At the r²SCAN level, MgRuGa2 (space group #63) shows a partial DOS of Ru 4d states at E_F per eV and Ru atom of 0.37, a partial DOS of Ga 4s states at E_F per eV and Ga atom of 0.023 and a partial DOS of Ga 4p states at E_F per eV and Ga atom of 0.29.
According to r²SCAN, Pr2Rh3Ge (space group #166) has a compression modulus of 136 GPa.
According to r2SCAN+rVV10, C11H13ClN2O2 (space group P21) has an avg. Bader vol. (C) of 9.5 Å³, an avg. Bader vol. (H) of 4.9 Å³, an avg. Bader vol. (O) of 18.6 Å³, an avg. Bader vol. (N) of 13.4 Å³ and an avg. Bader vol. (Cl) of 36.1 Å³.
According to r²SCAN, Nb2GaN (space group P63/mmc) has a compression modulus of 212 GPa.
At the r²SCAN level, Li3PrAs2 (space group #164) (remark: 4f levels left out) shows an energy above the convex hull of 0.0 meV atom⁻¹ and a mass per unit volume of 4.59 g cm⁻³.
According to r²SCAN, Ga7AsN6 (space group #146) has a net magnetic moment μ of 0.0 μB/atom.
According to G0W0 with the Wannier-Mott model (from r2SCAN), Zn3BeTe4 (space group #215) (remark: with the binding by the Wannier-Mott model) has a computed G0W0+BSE optical gap of 3.12 eV and a G0W0-BSE energy of the first direct exciton of 3.12 eV.
According to r²SCAN, Ti4CrMnInSb (space group #25) has a net magnetic moment μ of 0.1 μB/atom.
At the r²SCAN level, VFeP (space group #62) shows a net magnetic moment μ of 0.0 μB/atom.
At the r²SCAN level, Ni2Pt2SnSi (space group #99) shows a wavelength of the dip in reflectivity of 460 nm and a reflectivity at the dip wavelength of 45 %.
According to r2SCAN+rVV10, C28H34N4O2 (space group #2) has a shear modulus of elasticity of 5.8 GPa, a Young modulus of 15.6 GPa, a Poisson's ratio (μ) of 0.34, a mass per unit volume of 1.36 g cm⁻³, a bulk modulus of 13.8 GPa and a universal elastic anisotropy index of 8.9.
At the r²SCAN level, Ag5Zn4Sn (space group #123) shows a Drude plasma energy ħΩ_p of 7.55 eV, an RMS Fermi velocity of 12.0 ×10⁵ m/s, a ρ_0λ product of 10.8 ×10⁻¹⁶ Ω m², a minimum plasma frequency of 6.77 eV, a plasma frequency along the direction where it is highest of 7.91 eV and a ρλ product along the best axis of 9.79 ×10⁻¹⁶ Ω m².
At the r²SCAN level, Pd6BiSb (space group #123) shows a D(E_F) of 0.88 per eV per atom.
According to r2SCAN and r2SCAN+rVV10, barium hexafluorophosphate (Ba(PF6)2) (space group #115) (remark: signs depend on the cell's orientation) has a Pockels tensor component r51 (electronic part) of 0.46 pm/V and a Pockels tensor component r13 (electronic part) of 0.45 pm/V.
At the HSE level, LiCa2NSe (space group P4/mmm) shows a computed min. direct gap of 1.85 eV and a computed band-gap energy (incl. SOC) of 1.83 eV.
According to r²SCAN, Y2In (space group #62) has a volume of 29 Å³/atom. Experimentally, Y2In (P63/mmc) has a volume of 28.26 Å³/atom (diffraction).